ordered LiMg0.5Zn0.5Sb (I-42d) by DFT-r2SCAN -> DOS effective mass of electrons m_de 0.53 m₀, effective electron mass m_n* in the direction of lowest mass 0.32 m₀, largest principal value of the conduction-band effective mass tensor 0.39 m₀, splitting between the lowest and next conduction bands at the conduction band minimum 0.35 eV, density of states effective mass of holes m_dh 1.34 m₀, m_h* along the lightest direction 0.37 m₀
potassium magnesium zinc phosphide KMg2Zn2P3 (R-3m) by DFT-HSE06 -> computed electronic band gap 1.75 eV
GdB2C (Cmmm) by DFT-r2SCAN -> magnetic moment per atom 0.00 μB per atom
lithium calcium iodide Li2CaI4 (Pmn21) by r2SCAN+rVV10 -> mean atomic volume 35.7 Å³ per atom
cobalt beryllium arsenide Co5Be4As (R-3m) by DFT-r2SCAN -> calculated density 7.35 g cm⁻³, atomisation energy per atom 4.36 eV/atom, DOS at the Fermi level 0.28 per eV per atom
potassium yttrium tungsten oxide KYW2O8 (P4/nnc) by DFT-HSE06 -> computed min. direct gap 5.91 eV, calculated density 5.82 g cm⁻³, energy relative to competing phases 28 meV per atom; vs measured: KYW2O8 (C2/c): band gap = 4.3 eV (single crystal), density = 6.565 g/cm³ (single crystal)
BaCdAsF (P4/nmm) by r2SCAN+rVV10 -> G 29 GPa, tensile modulus 74 GPa
1T-SnS2, +2% (0001) biaxial strain by r2SCAN+D3(BJ) -> conduction-band effective mass 0.44 m₀
cubic perovskite AgMgF3 (Pm-3m) by HSE06, of the electrons alone, at long wavelengths -> n_max − n_min 0.000, index of refraction 1.560
sodium manganese palladium oxide NaMnPd2O6 (C2/m) by r2SCAN+U -> calculated density 4.82 g cm⁻³
barium lutetium sulfide BaLu2S4 (P2/m) by DFT-r2SCAN -> calculated density 5.27 g cm⁻³, energy relative to competing phases 62 meV per atom, atomisation energy per atom 5.59 eV/atom; vs measured: BaLu2S4 (CaFe2O4 type, Pnma): density = 5.99 g/cm³ (X-ray density)
niobium molybdenum nitride NbMoN2 (Pmm2), in the WMoN2 lattice by DFT-r2SCAN -> near-Fermi-level density of states (DOS, window half-width ≈ 0.2 eV) 0.371 states/eV per atom, average electron speed at the Fermi level 4.940 10⁵ m/s
ordered PbTe0.5Se0.5 (R-3m) by r2SCAN+rVV10 -> static dielectric constant ε_0 243.1
Zn3AsI3 (Pm) by DFT-HSE06 -> computed electronic band gap 2.44 eV
Ba2H2Te (I4/mmm) by DFT-HSE06 -> computed min. direct gap 2.49 eV
double perovskite Sr2AlNbO6 by DFT-r2SCAN -> magnetic moment per atom 0.00 μB per atom
CrOF2 (C2/c) by r2SCAN+rVV10 -> ΔH_f -2.56 eV/atom
fluorite-type LaH2 (Fm-3m), -0.5% (001) biaxial strain by DFT-PBEsol -> phonon-limited in-plane resistivity ρ_ab at 300 K 15.98 micro-ohm cm, phonon contribution to the c-axis resistivity at 300 K 16.54 micro-ohm cm, dimensionless electron–phonon coupling λ_el-ph 0.197, average distance an electron travels between collisions at 300 K 10.57 nm; vs measured: unstrained LaH2 (Fm-3m): resistivity = 30 μΩ cm (295 K)
calcium cobalt platinum oxide CaCo2PtO6 (Cmcm) by DFT-r2SCAN -> high-frequency dielectric constant ε_∞ 5.51, lowest zone-centre optical mode frequency 42 1/cm, top of the phonon spectrum at Γ with the LO–TO correction applied 687 1/cm
CaCuScS3 (P21/m) by HSEsol -> computed min. direct gap 1.36 eV, calculated density 3.57 g cm⁻³, energy relative to competing phases -1 meV per atom
vacancy-ordered double perovskite Cs2WCl6 by DFT-PBE -> ΔH_f -1.47 eV/atom; vs measured: formation enthalpy = -1446 kJ/mol (298 K, combustion calorimetry)
nickel oxide Ni4O5 (I4/m) by DFT-r2SCAN -> magnetic moment per atom 0.00 μB per atom
potassium yttrium fluoride KYF4 (R-3m), +3% shear, axes [0001] and [1-100] by mBJ -> computed smallest direct gap 9.174 eV
B2 RuTa by DFT-PBE -> computed electronic band gap 0.00 eV